DFT results

Ta9VO25 (space group I-4), neutral Ta vacancy, site 8g at 0.12 0.68 1.0, Ta-rich by r²SCAN -> formation energy of the unrelaxed defect 20.01 eV, Δμ_tot 1 Bohr magnetons
indium telluride (In₂Te₃) (space group Cc), positive charge carriers (holes) by r²SCAN+SOC (remark: The undoped crystal's own electrons and holes change the coefficient by 10 μV/K or more up to 10¹⁸ per cm³ at 900 K, and the second set's often at heavier doping and lower temperature too. Those values hang on the gap, and on giving electrons and holes the same relaxation time. r2SCAN usually makes a gap too narrow. HSE06 gives these bands a gap of 1.03 eV) -> peak τ-scaled power factor σS²/τ at room temperature 3.5 ×10¹⁰ W/(m K² s), peak τ-scaled power factor σS²/τ at 600 K 10 ×10¹⁰ W/(m K² s), peak τ-scaled power factor σS²/τ at 900 K 17 ×10¹⁰ W/(m K² s)
barium tin sulfide (Ba₅SnS₆) (space group C2/m) by PBEsol (remark: doubtful) -> electron band mass 0.45 m_e
Ge₁₀MoNaSe₄Te₈ (101̄2) (space group P3m1) by r²SCAN -> surface formation energy 0.23 J/m^2
Zr3PdNiCuAl3 (space group P-6), +1.5% biaxial strain in the (11-20) plane by LDA -> density of states within about 0.2 eV of the Fermi energy 0.652 states/eV per atom
TiSi2-type Ge₂Ti, ε_biax = +1% in the (001) plane, all other strains zero by PET-MAD-S 1.6 (machine-learned potential) -> lowest Γ-point phonon frequency excluding acoustic modes (imaginary reported as negative) 73.17 1/cm
strontium gold antimonide (SrAu₂Sb₂) (space group P2₁/m) by r²SCAN+rVV10 -> free-carrier plasma frequency 3.90 eV, vF,rms 7.38 ×10⁵ m/s, λ × ρ0 26.2 ×10⁻¹⁶ Ω m², smallest intraband plasma frequency 2.27 eV, maximum plasma frequency 4.59 eV, resistivity–mean free path product along the best axis 20.2 ×10⁻¹⁶ Ω m²
Im-3m Na(110) on Pm-3m NbO(110), fit 3 by r²SCAN+rVV10 -> work of separation 0.831 J/m^2, shortest interatomic distance across the interface 2.27 angstrom, Φ(Na) − Φ(NbO) 0.377 eV
CoNiRh4Ga2 (space group P4/mmm) by r²SCAN -> magnetic moment at the Co site 2.08 Bohr magnetons, magnetic moment at the Ni site 1.17 Bohr magnetons, magnetic moment at the Rh site 0.52 Bohr magnetons
Au₂BiNa₄P (space group Amm2) by TPSS -> theoretical direct band gap 0.408 eV
As₄Ga₄SZn (space group R3m), conduction-band electrons by r²SCAN+SOC -> maximum power factor divided by relaxation time at room temperature with a Seebeck coefficient magnitude of at least 100 μV/K 1.0 ×10¹⁰ W/(m K² s), maximum power factor divided by relaxation time at 600 K with a Seebeck coefficient magnitude of at least 100 μV/K 22 ×10¹⁰ W/(m K² s)
rhombohedral BaCN₂, V_{N} defect, at the defect's most favorable μ limit by r²SCAN with HSE06 band edges (remark: further charges may be stable; By its imaginary polar vibration the perfect crystal would distort at 0 K, and these numbers are for the undistorted form) -> defect formation energy at mid-gap -0.75 eV
LaMgAl intermetallic (space group P6̄2m) by r²SCAN -> shear elastic modulus 34.7 GPa, E 84.2 GPa, Poisson ratio 0.21, calculated density 3.92 g/cm^3, bulk modulus −V(∂P/∂V) 48.7 GPa, universal anisotropy index A^U 0.48
hafnium gold copper carbide (Hf₄AuCuC₂) (space group P6̄m2) by WC -> density of states within about 0.2 eV of the Fermi energy 0.719 states/eV per atom
C9H10N4S2 (space group P-1), H vacancy, site 2i at 0.13 0.06 0.0 by HSE06 -> (+/0) donor level above the valence band 0.27 eV, (+/0) donor level below the conduction band 3.94 eV, (0/-) acceptor level above the valence band 3.09 eV, (0/-) acceptor level below the conduction band 1.12 eV
SrRhAl₂ intermetallic (space group Cmcm) by r²SCAN -> B0 60 GPa
magnesium cadmium zinc selenide (MgCdZnSe₃) (space group Imm2), Fe_{Zn} defect, 1 out of 5 by N12 -> cell spin magnetic moment 4.001 Bohr magnetons, maximum local spin moment 3.181 Bohr magnetons
Y2NiRh3As4 (space group P-4m2) by r²SCAN -> occupation n_4d per Y atom 2.1, band center ε_4d − EF of occupied Y states -2.73 eV, occupation n_3d per Ni atom 8.8, band center ε_3d − EF of occupied Ni states -2.11 eV, occupation n_4d per Rh atom 8.3, band center ε_4d − EF of occupied Rh states -3.13 eV
Cs₃K₃S₂Se₃Te (space group R3) by PBEsol (remark: doubtful) -> hole effective mass (harmonic mean over directions) 2.900 m_e
O₆SbSr₂Zn (space group P2₁/c) by r²SCAN -> strontium electric field gradient (Vzz) -2.99 ×10²¹ V/m², (Vxx − Vyy)/Vzz at the Sr site 0.07, magnitude of the Sr quadrupole coupling constant 22.0 MHz, highest Sr NQR frequency 3.67 MHz, zinc electric field gradient (Vzz) 0.17 ×10²¹ V/m², (Vxx − Vyy)/Vzz at the Zn site 0.92
IKO₆Ti (space group P312) by r²SCAN shifted to the HSE06 gap -> photon energy at which the direct absorption coefficient reaches 1 μm⁻¹ 4.48 eV, theoretical E_onset − Eg 0.71 eV, photon energy at which the direct absorption coefficient reaches 10 μm⁻¹ 4.85 eV, absorption coefficient at 589 nm from direct transitions 0.00 per μm, ideal solar cell efficiency for a 0.5 μm thick absorber with direct absorption only 0.0 %
Cd₂PSb₃Sn₂ (space group C2) by PBEsol -> mean distance d_avg of the 4 nearest atoms from the Sn site 2.753 angstrom
SeTeZn₂ (space group P4̄m2), Te_{Zn} defect, at the defect's most favorable μ limit by r²SCAN+rVV10 with HSE06 band edges -> formation energy in the +2 charge state with the Fermi level at the valence band maximum 1.27 eV, formation energy in the +1 charge state with the Fermi level at the valence band maximum 1.42 eV, formation energy in the 0 charge state with the Fermi level at the valence band maximum 1.98 eV, formation energy in the -1 charge state with the Fermi level at the valence band maximum 3.44 eV, formation energy in the -2 charge state with the Fermi level at the valence band maximum 5.00 eV
cubic BaF₂ (space group Fm3̄m) by r²SCAN+rVV10 -> effective isotropic shear modulus μ 25.8 GPa, E_iso 68.1 GPa, aggregate Poisson's ratio 0.323, elastic tensor component C11 96.7 GPa, elastic tensor component C12 47.9 GPa, elastic tensor component C13 47.9 GPa; vs measured: shear modulus 25 GPa, Young's modulus 65 GPa (cubic, 293 K, polycrystal average from single-crystal data), Poisson's ratio 0.303 (295 K, Hill average of single-crystal elastic constants), C11 89.15 GPa (single crystal, 300 K), C12 42 GPa (300 K)